Ca2PbSe3 in P-3m1 | WC | mean atomic volume 26.5 Å^3/atom
Cu<sub>3</sub>Ni<sub>4</sub>Co in P3m1, No. 156, (11-20) surface, 6.2 Å film | PBEsol | surface energy 2.43 J m-2
AcCs<sub>2</sub>F<sub>5</sub> in Pnma, No. 62 | an estimate of Ce³⁺'s light (PBEsol ΔSCF and a learned potential's force constants, scaled to measurement) | estimated E<sub>em</sub> (Ce³⁺, 5d→4f) 3.96 eV
CaLa3Cu4 in P4/mmm | r2SCAN | electronic density of states at the Fermi level N(E<sub>F</sub>) 0.79 per eV per atom
La<sub>6</sub>SbP<sub>2</sub>S<sub>3</sub> in C2/m, No. 12 | r²SCAN+rVV10 | unscreened Drude ħω_p 3.50 eV | minimum unscreened plasma energy over polarizations 3.15 eV | energy of the lowest-lying plasmon 1.47 eV | optical transparency window width ΔE above the plasmon 0.31 eV | percentage of solar radiation absorbed by an opaque slab 59 % | daylight transmittance of a 10 nm film 62 %
triniobium octaiodide in P3m1, No. 156 | r²SCAN+D4 | magnetization M 0.00 μ_B/atom
Ga<sub>2</sub>LaBaGe<sub>2</sub> in P-3m1, No. 164 | PBEsol | bulk modulus B<sub>0</sub> 57 GPa
Al<sub>5</sub>GaAs<sub>2</sub>Sb<sub>4</sub> in P3m1, No. 156 | HSE06 | calculated width of the largest electronic gap close to E<sub>F</sub> 0.832 eV | calculated HOMO-LUMO gap 0.832 eV
InGa3N4 in P3m1, interstitial N | r²SCAN with HSE06 band edges | (+/0) thermodynamic transition level above the valence band edge 1.42 eV | (+/0) thermodynamic transition level below the conduction band edge 0.44 eV
In<sub>2</sub>NiY in Cmcm, No. 63 | r2SCAN (remark: metallic, and in good metals electrons carry most of the heat) | Wiedemann–Franz electronic thermal conductivity at 300 K 32 W/(m K) | bulk/shear modulus ratio 1.92 | longitudinal acoustic velocity 4.46 km s⁻¹ | transverse sound velocity 2.47 km s⁻¹ | mean sound velocity v<sub>m</sub> 2.75 km s⁻¹ | Debye temperature 299 K | amorphous limit of the lattice thermal conductivity 0.70 W/(m K)
rhombohedral Bi<sub>2</sub>Se<sub>3</sub> (0001)/tetragonal InPS<sub>4</sub> (100) interface | r²SCAN+rVV10 | work of separation 0.16 J m-2 | shortest film–substrate distance 3.38 angstrom | interface dipole -0.05 eV
Ir<sub>7</sub>ScCa<sub>2</sub>P<sub>3</sub> in Cm, No. 8 | r2SCAN | principal component of the electric field gradient at the scandium site -0.50 ×10²¹ V/m² | Sc quadrupolar asymmetry parameter η<sub>Q</sub> 0.95 | magnitude of the Sc quadrupole coupling constant 2.64 MHz | Sc NQR frequency ν<sub>NQR</sub> (highest line) 0.510 MHz